Calculated properties

SiSeS (Ima2) / r2SCAN+rVV10 / electrons per atom (filled shells, Si 3p): 2.2 / electrons per atom (filled shells, Se 4p): 4.4 / band centre from the valence band top (filled shells, Se 4p): -2.28 eV / electrons per atom (filled shells, S 3p): 4.5 / band centre from the valence band top (filled shells, S 3p): -2.87 eV
Ag2Te2Se (C2/m) / GGA-PBEsol (remark: without LO-TO splitting) / highest zone-center phonon: 169 cm⁻¹
HfSi (Cmcm) / GGA-PBEsol / volume: 16.6 Å³ per atom; vs observed: HfSi (Pnma): volume 16.97 Å³/atom (diffraction)
LaNbGe3 (P63/mmc) / r²SCAN / theoretical band gap: 0.00 eV
La2Pt5Si2 (P4/mmm), on the lattice of Y2Pt5Si2 / PBEsol+SOC (remark: doubtful) / density of states within about 0.2 eV of the Fermi level: 0.535 states/eV per atom
La6CoI10 (P-1) / r2SCAN+rVV10 / mean Bader charge (La): 1.52 e / mean Bader charge (Co): -2.24 e / mean Bader charge (I): -0.69 e
LaFeCoSi2 (I-4m2) / r2SCAN + spin-orbit coupling / orbital moments (spins along c, Co): 0.048 μB
RbGdO2 (R-3m) / r²SCAN / rms displacement at 298 K (Rb, c): 0.102 Å / rms displacement at 298 K (Rb, perpendicular to c): 0.113 Å / rms displacement at 298 K (Gd, c): 0.080 Å / rms displacement at 298 K (Gd, perpendicular to c): 0.064 Å / rms displacement at 298 K (O, c): 0.088 Å / rms displacement at 298 K (O, perpendicular to c): 0.083 Å
α-LiAlO2 / r²SCAN / depth of the self-trapped hole's level: 2.25 eV / hole self-trapping energy: 0.733 eV
Rh2O3(II)-type Ga2O3 / r²SCAN / distance to the next valence band: 0.00 eV
CoCN2 (P63/mmc), interstitial F / r²SCAN / binding energy of one added F atom: 0.37 eV / volume that one added F atom takes up: 14.4 Å³ / change of the cell's net moment with one F atom added: 1 μB
amorphous Ge0.27S0.73 / r2SCAN+rVV10 (remark: a learned potential made the glass) / mean Born charge (Ge): 2.42 e / mean Born charge (S): -0.90 e